Simulation summary

C₆H₁₅SSb (space group P31c, trigonal)
functional: r2SCAN+rVV10
cell volume per atom: 10 Å3/atom
experiment: volume 10.18 Å³/atom (150 K, diffraction)

Ru₄MnVSi₂ (space group R3̄m, rhombohedral)
functional: r2SCAN
cell volume per atom: 13 Å3/atom